r²SCAN+rVV10 predicts that AuTa2F12 (#2) has a V/N of 14 Å^3/atom.

r²SCAN predicts that a random alloy of LaCu0.5Rh0.5Ge2 (Cmcm) has a V/N of 20 Å^3/atom.

r²SCAN gives Ba2Sr5Ca2 (#12) a V/N of 57 Å^3/atom.

r²SCAN gives mazorite (tribarium phosphate) a V/N of 15 Å^3/atom. Measurements on it find a volume of 14.64 Å³/atom (diffraction).

GGA-PBEsol predicts that Zn2Si2P3Sb (#5) has a V/N of 21 Å^3/atom.

r²SCAN+D3(BJ)-ATM predicts that SrTaNO2 (#99) has a V/N of 13 Å^3/atom.

PET-OMat-S (machine-learned potential) predicts that V2IrC (R3m) (-0.5% uniaxial strain along [11-20]) has a V/N of 12 Å^3/atom.

r²SCAN gives Ca3PdSn3Ge2 (#189) a V/N of 24 Å^3/atom.

MS2 gives β-cristobalite silicon(IV) oxide (#122) a V/N of 15 Å^3/atom. As measured, SiO2 (P3121) has a volume of 12.58 Å³/atom (diffraction).

SevenNet-0 (machine-learned potential) gives Cu5Au5Sn2 (#3) (1/1 superlattice) a V/N of 16 Å^3/atom.

r²SCAN+D3(BJ) predicts that SrO2 (Cmcm) (-1% biaxial strain in the (001) plane) has a V/N of 17 Å^3/atom. In the lab, unstrained SrO2 (I4/mmm) shows a volume of 13.76 Å³/atom (diffraction).

GGA-PBEsol predicts that B19 TiAu (#51) has a V/N of 16 Å^3/atom. Experiment gives TiAu (Pm-3m) a volume of 17.23 Å³/atom (diffraction).

r²SCAN predicts that Mo2O3 (dimolybdenum trioxide) (#167) has a V/N of 10 Å^3/atom.

TPSS predicts that Z-phase TaCrN (P4/nmm) has a V/N of 11 Å^3/atom.

rev-vdW-DF2 predicts that Sb2OS2 (antimony oxysulfide) (#12) has a V/N of 22 Å^3/atom. As measured, Sb2OS2 (P-1) has a volume of 22.01 Å³/atom (diffraction).

PET-OMat-S (machine-learned potential) predicts that NbRuFeIn (#216) has a V/N of 16 Å^3/atom.

r²SCAN gives Am(BF4)2 (#12) a V/N of 12 Å^3/atom.

PET-OMAD-S (machine-learned potential) gives Na4Si3Ge (#25) (-0.5% isotropic strain within the (010) plane) a V/N of 23 Å^3/atom.

DFT-LDA predicts that NbMo2Se4Te2 (P-6m2) has a V/N of 22 Å^3/atom.

r²SCAN+D3(BJ) predicts that C24H16 (#4) (at 4 gigapascals) has a V/N of 8 Å^3/atom. In experiments on C24H16 (P21) at ambient pressure, the volume is 9.31 Å³/atom (293 K, diffraction).

GGA-PBEsol gives CoPd4Ga5 (#123) a V/N of 14 Å^3/atom.

optB88-vdW gives NaLaTi2O6 (R3) a V/N of 12 Å^3/atom.

r²SCAN+U predicts that SrCrReO6 (#149) has a V/N of 14 Å^3/atom.

SevenNet-0 (machine-learned potential) gives Ag2ZnGeS2Se2 (#42) a V/N of 24 Å^3/atom.